formula; space group; case; theory; volume [Å^3/atom]; measured
Ag3BiSe4; C2/m; -; HSE06 hybrid DFT; 23.6; -
Hf5Ru3; P4/mmm; -; DFT-LDA; 17.1; -
As2Ca6N; P21/c; -; r2SCAN+rVV10; 26.1; -
Co2GaNb2Sb; I-42d; -; DFT (PBEsol); 16.1; -
Ga2InS2Se; Cm; -; rev-vdW-DF2; 24.9; -
GeO4Rh; Cmmm; -; HSE06 hybrid DFT; 9.8; -
F6LiNb; C2/m; -; PET-MAD-S 1.6 (machine-learned potential); 14.0; -
Co4Ge4Zr3; Immm; -; r2SCAN meta-GGA; 14.8; -
AgBPt2; R-3m; -; r2SCAN meta-GGA; 14.4; -
CuIrS4; P2/m; -; r2SCAN meta-GGA; 17.8; -
ordered GaP0.6As0.4; C2; -3% (010) biaxial strain; DFT (PBEsol); 20.3; -
SSb3Zr5; P63/mcm; -; r2SCAN meta-GGA; 21.0; -
F3InPd; Pm-3m; -; r2SCAN meta-GGA; 15.6; -
ordered Hg0.2Zn0.8S0.8Te0.2; R3m; -; DFT (PBEsol); 22.0; -
LiGaS2; I-42d; -; mBEEF; 19.8; LiGaS2 (Pna21): volume = 19.90 Å³/atom (diffraction)
CrPd6Au; P4/mmm; -; r2SCAN meta-GGA; 15.1; -